First-principles data

δ-Al3Ni2 (P-3m1), Zr substituting for Al (6-fold site), 1 in 18 / r²SCAN / unit-cell parameter a: 4.054 Å / cell length c: 4.873 Å / mean dopant-site bond length (CN = 6): 2.501 Å / volume change per atom: 2.645 %
HfNbCoSi2 (C2/m), +1.5% biaxial strain in the (010) plane / r²SCAN / unit-cell parameter a: 9.767 Å / length of lattice vector b: 3.761 Å / cell length c: 9.328 Å / crystal density: 8.599 g/cm^3 / mean NN distance: 2.412 Å / shortest Si–neighbor distance in the first coordination shell: 2.208 Å
cubic VBaO3 (Pm-3m), -1.5% axial strain in the [111] direction / PBEsol / unit-cell parameter a: 3.888 Å / crystal density: 6.679 g/cm^3 / mean NN distance: 2.101 Å / shortest Ba–neighbor distance in the first coordination shell: 2.732 Å / distance from barium to the furthest atom in its first coordination sphere: 2.766 Å / average transverse strain: 0.330 % [expt.: unstrained VBaO3 (Pm-3m): a = 3.943 Å (295 K, Rietveld analysis of diffraction data)]
orthorhombic PdAg2O2 (Immm) / r²SCAN+D3 / unit-cell parameter a: 2.991 Å / length of lattice vector b: 4.545 Å / cell length c: 9.825 Å [expt.: a = 3.008, b = 4.555, c = 9.898 Å (diffraction, on the paper's own axes)]
rhombohedral Mn2HgMgTe4 (R3m) / HSE06 (remark: not the ground state) / unit-cell parameter a: 4.583 Å / cell length c: 44.52 Å / crystal density: 5.199 g/cm^3 / mean NN distance: 2.790 Å
Fe3C-type Pd3Si / HSE06 / unit-cell parameter a: 5.810 Å / length of lattice vector b: 7.558 Å / cell length c: 5.254 Å [expt.: a = 5.735, b = 7.555, c = 5.26 Å (diffraction, on the paper's own axes)]
gamma-Sr2GeSe4, selenium-site chlorine (ClSe) (3-fold site), 1 of 16 replaced / HSE06 / unit-cell parameter a: 10.66 Å / length of lattice vector b: 10.59 Å / cell length c: 7.470 Å / volume change per atom: 1.817 %
monoclinic CdBi2S4 (C2/m) / vdW-DF2 / unit-cell parameter a: 13.723 Å / length of lattice vector b: 4.156 Å / cell length c: 15.277 Å / angle between the a and c axes: 116.53 degrees [expt.: a = 13.12, b = 3.986, c = 14.623 Å (single crystal, 296.2 K, single-crystal X-ray diffraction, on the paper's own axes)]
monoclinic Al2O3 (Pm), oxygen-site fluorine (FO) (site 8 of 9), 1 of 18 replaced / r²SCAN / unit-cell parameter a: 7.525 Å / length of lattice vector b: 2.976 Å / cell length c: 7.874 Å / mean dopant-site bond length (CN = 3): 2.023 Å / volume change per atom: 6.026 %
monoclinic Sn2Ge6Se3Te5 (Pm) / r²SCAN / unit-cell parameter a: 4.453 Å / length of lattice vector b: 4.146 Å / cell length c: 24.45 Å / lattice angle β of the conventional cell: 94.89 degrees
hexagonal FeGe (P6/mmm) / r²SCAN0 / unit-cell parameter a: 5.082 Å / cell length c: 4.208 Å [expt.: a = 5.002, c = 4.055 Å]
Heusler Rh2MnSn (Fm-3m) / HSE06 / unit-cell parameter a: 6.258 Å [expt.: a = 6.252 Å (L21, 298 K)]
tetragonal AlZn7Sr2 (P-4m2) / PBEsol (remark: doubtful: the k-mesh, or the interpolation on it, may be too coarse) / unit-cell parameter a: 4.292 Å / cell length c: 10.64 Å
monoclinic WSrO4 (P2/c), +3% axial strain in the [001] direction / PBEsol / unit-cell parameter a: 5.327 Å / length of lattice vector b: 5.727 Å / cell length c: 5.492 Å / crystal density: 6.674 g/cm^3 / mean NN distance: 1.942 Å / shortest O–neighbor distance in the first coordination shell: 1.786 Å [expt.: unstrained WSrO4 (scheelite, I41/a): density = 6.354 g/cm³]
monoclinic Zn2CdSeTe2 (Cm) / r²SCAN / unit-cell parameter a: 14.41 Å / length of lattice vector b: 12.91 Å / cell length c: 12.22 Å
tetragonal Mn2LuGe2 (I4/mmm) / PBEsol / unit-cell parameter a: 3.836 Å / cell length c: 10.61 Å / crystal density: 9.144 g/cm^3 / mean NN distance: 2.501 Å / minimum interatomic distance: 2.379 Å [expt.: a = 3.939, c = 10.809 Å (300 K)]
monoclinic SnHfS4 (C2/m), (100) plane strained biaxially by +1.5% / HSE06+D3 / unit-cell parameter a: 13.56 Å / length of lattice vector b: 3.676 Å / cell length c: 6.446 Å / crystal density: 4.946 g/cm^3 / mean NN distance: 2.546 Å / shortest Sn–neighbor distance in the first coordination shell: 2.551 Å
L12 Pd3Fe (Pm-3m) / RPBE / unit-cell parameter a: 3.927 Å [expt.: a = 3.851 Å (cP4, L1_2 type)]
B2 AuSc / BEEF-vdW / unit-cell parameter a: 3.425 Å [expt.: a = 3.369 Å (experimental lattice constant quoted from earlier work)]
tetragonal Pt2CoHf (P4/mmm), platinum-site gold (AuPt), 6.25% Au doping / PBEsol / unit-cell parameter a: 3.865 Å / cell length c: 3.933 Å / mean dopant-site bond length (CN = 12): 2.768 Å / volume change per atom: 0.341 %
trigonal Nb2SrBa3O9 (P-3m1), niobium-site lutetium (LuNb), 1 of 4 replaced / HSE06 / unit-cell parameter a: 5.958 Å / cell length c: 7.875 Å / mean dopant-site bond length (CN = 3): 2.151 Å / volume change per atom: 3.264 %
CuInTe2 (I-42d) / HSE06 / unit-cell parameter a: 6.245 Å / cell length c: 12.53 Å / crystal density: 5.891 g/cm^3 / mean NN distance: 2.661 Å / shortest In–neighbor distance in the first coordination shell: 2.812 Å / distance from indium to the furthest atom in its first coordination sphere: 2.812 Å [expt.: a = 6.161 Å (chalcopyrite), density = 6.1 g/cm³ (chalcopyrite)]
monoclinic TeS2 (C2), 3 GPa / r²SCAN+rVV10 / unit-cell parameter a: 7.234 Å / length of lattice vector b: 3.941 Å / cell length c: 4.963 Å / crystal density: 4.500 g/cm^3 / mean NN distance: 2.217 Å / shortest S–neighbor distance in the first coordination shell: 2.075 Å
seligmannite (CuPbAsS3) / HSE06 / unit-cell parameter a: 7.641 Å / length of lattice vector b: 8.186 Å / cell length c: 9.028 Å [expt.: a = 7.634, b = 8.076, c = 8.737 Å (diffraction, on the paper's own axes)]
monoclinic Ni3Fe7 (C2/m) / PBEsol / unit-cell parameter a: 12.78 Å / length of lattice vector b: 3.454 Å / cell length c: 4.979 Å / crystal density: 8.730 g/cm^3 / mean NN distance: 2.443 Å / lattice angle β of the conventional cell: 101.0 degrees
cubic Co2Ta (Fd-3m), tantalum-site rhenium (ReTa), 1 of 8 replaced / PBEsol / unit-cell parameter a: 6.624 Å / mean dopant-site bond length (CN = 16): 2.751 Å / volume change per atom: -0.873 %
trigonal GeBi4Te7 (P-3m1) / r²SCAN+rVV10 / unit-cell parameter a: 4.359 Å / cell length c: 24.41 Å [expt.: a = 4.348 Å (trigonal)]
tetragonal PdMn2Hf3 (P4/mmm), (110) plane strained biaxially by -2% / r²SCAN / unit-cell parameter a: 3.187 Å / cell length c: 9.407 Å / crystal density: 13.07 g/cm^3 / mean NN distance: 2.664 Å / shortest Hf–neighbor distance in the first coordination shell: 2.615 Å / distance from hafnium to the furthest atom in its first coordination sphere: 3.187 Å
YCu4Ga (Cmmm), In substituting for Ga, 1 in 6 / r²SCAN / unit-cell parameter a: 5.036 Å / length of lattice vector b: 8.786 Å / cell length c: 4.124 Å / mean dopant-site bond length (CN = 8): 2.617 Å / volume change per atom: 1.478 %
orthorhombic Ti2CaO4 (Cmcm) / r²SCAN / unit-cell parameter a: 3.072 Å / length of lattice vector b: 9.703 Å / cell length c: 10.03 Å / crystal density: 4.438 g/cm^3 / mean NN distance: 2.044 Å / average bond length from Ca to its 6 closest atoms: 2.359 Å [expt.: a = 9.718, b = 9.96, c = 3.14 Å (orthorhombic Ti2CaO4 type (Bbmm), Bbmm setting, single crystal X-ray diffraction, on the paper's own axes)]
tetragonal FeRh5 (P4/mmm), 15 GPa / PBEsol (remark: not the ground state) / unit-cell parameter a: 2.620 Å / cell length c: 10.91 Å / crystal density: 12.64 g/cm^3 / mean NN distance: 2.567 Å / shortest Fe–neighbor distance in the first coordination shell: 2.514 Å / distance from iron to the furthest atom in its first coordination sphere: 2.620 Å
rock salt NaH / HSE06 / unit-cell parameter a: 4.811 Å [expt.: a = 4.883 Å (298 K, synchrotron powder diffraction)]